Sn3 Yb5 in I4/mcm by r2SCAN (remark: One structure of this formula that might lie lower, Yb5Sn3 (from the Materials Project, space group P6_3/mcm, with 16 atoms in its primitive cell), went uncalculated, so the energy above the hull may be too low) => convex hull distance ΔE_hull 11 meV atom⁻¹